Hf2 P2 Pd1 Ru1 (I-42d); GW (G0W0@r²SCAN); theoretical E_gap: 1.1 eV
C17H18O3S (P-1); r²SCAN+rVV10 shifted to the HSE06 gap; long-wavelength limit of the optical refractive index n∞: 1.76; optical dielectric constant: 3.10; n(589 nm): 1.80; optical anisotropy Δn in the long-wavelength limit: 0.195; birefringence at a wavelength of 589 nm: 0.217; Abbe value: 27
Pd1 Se4 Sn1 (C2/m), V_Se⁰ center (next to 1 Pd and 2 Sn), 36-atom cell, from the pure elements; PET-MAD-S 1.6+D3(BJ) (machine-learned potential); formation energy E_f: 1.1 eV
Co1 Ga1 Ru1 Zr1 (F-43m); r²SCAN; density of states N(E) averaged over approximately EF ± 0.2 eV: 0.103 states/eV per atom; polycrystalline shear modulus in the Voigt-Reuss-Hill approximation: 96.65 GPa; Young's modulus E in the Hill approximation: 249.2 GPa; elastic stiffness constant C11: 323.9 GPa; elastic stiffness constant C12: 133.3 GPa; elastic stiffness constant C44: 97.59 GPa
Ir1 O4 Ta1 (I41md); SevenNet-l3i5 (machine-learned potential) (remark: without LO-TO splitting); highest phonon wavenumber at q = 0 (without LO–TO splitting): 793 cm^-1
Ba1 Cd1 In3 (I-4m2), -1% uniaxial strain along [100]; PET-MAD-S 1.6 (machine-learned potential); atomic volume: 29 Å3/atom
F1 H4 K5 (Immm); PET-MAD-S 1.6+D3(BJ) (machine-learned potential); ΔHf: -0.9 eV atom⁻¹
B1 C1 Fe2 Zr1 (Cmcm); r²SCAN; Vzz at the Zr nucleus: 7.02 ×10²¹ V/m²; ηQ(Zr): 0.17; magnitude of the Zr quadrupole coupling constant: 29.9 MHz; highest NQR transition frequency for Zr: 8.91 MHz; Vzz at the Fe nucleus: 2.92 ×10²¹ V/m²; ηQ(Fe): 0.45
SnSi3 (Pm), Sb substituting for Sn (site 3 of 3), 1 in 6; r²SCAN+SOC (remark: doubtful: it includes the strain energy of another functional's geometry); energy of substitution: 0.3 eV
Ba2 H5 Ir1 (I4mm); r²SCAN; r²SCAN bandgap excluding SOC: 0.46 eV
cubic perovskite SrSnO3, (100) face, SnO2 termination above SrO, from the bulk band edges; HSE06; surface IP: 6.0 eV [observed: SrSnO3 (Pnma): surface ionisation energy 8.024 eV (film, 11 nm, in situ UPS)]
Co1 Ir1 (P-6m2); r²SCAN; ρλ along the worst axis: 7.30 ×10⁻¹⁶ Ω m²; transport spin polarisation: 17 %
MgB4O7 (Cmcm), at 600 K; r²SCAN; ω at 50% κph accumulation: 139 cm^-1; ω at 90% κph accumulation: 419 cm^-1
C2H6Zn (P21/c); DD-r²SCANH; theoretical E_gap: 7.0 eV
Zr5NbC5 (C2/m); PBEsol; shear modulus: 147 GPa; Young modulus: 361 GPa
BiScO3 (C2/c), Sc on Bi's site, in the growth that favours it most; r²SCAN with HSE06 band edges (remark: further charges may be stable); formation energy with the Fermi level at midgap: 1.25 eV
Al3 La2 Pd4 (Cmce), pH: 7; a Pourbaix diagram (r²SCAN, with tabulated energies of ions and oxides); Pourbaix decomposition energy at pH 7 and 1.23 V: 4.50 eV atom⁻¹; proportion of atoms other than O and H forming aqueous or gaseous species at 1.23 V and pH 7: 22 %; V(O-containing solid products)/V(parent) at pH 7, E = 1.23 V: 1.4
Al6 Au1 La1 (P4/mmm); r²SCAN; avg. Bader vol. (La): 23.8 Å³; avg. Bader vol. (Au): 37.3 Å³; avg. Bader vol. (Al): 16.0 Å³
Mn2MoO6 (P42/mnm); r²SCAN+U; B/G: 2.54; longitudinal speed of sound: 7.28 km/s; sound velocity vT (shear mode): 3.70 km/s; mean sound speed: 4.15 km/s; ΘD: 567 K; κph,min: 1.7 W m-1 K-1
Ga6 Hf1 Ti5 (Immm); r²SCAN; unscreened intraband plasma energy: 4.98 eV; smallest eigenvalue of the unscreened plasma frequency tensor: 4.39 eV; lowest volume plasmon energy Ep: 15.82 eV; percentage of solar radiation absorbed by an opaque slab: 46 %; luminous transmittance of a 10 nm thick film: 28 %; width of the hyperbolic region: 0.00 eV
Rb2 S2 Se1 Ti1 (Cmcm); r²SCAN+rVV10; distance to the convex hull: 0.0 meV atom⁻¹; cohesive energy (E_coh): 4.16 eV atom⁻¹; mass density: 3.48 g/cc
orthorhombic CaZrO3 (Pnma); DD-RSH-CAM; theoretical largest energy gap near the Fermi level: 6.921 eV; theoretical HOMO-LUMO energy gap ΔEHL: 6.921 eV
Al4 Co5 Cu1 (P4/mmm); LDA; theoretical E_gap: 0.0 eV
Ag1 La2 Nb1 (P4/nmm); r²SCAN; ΔHf: -0.1 eV atom⁻¹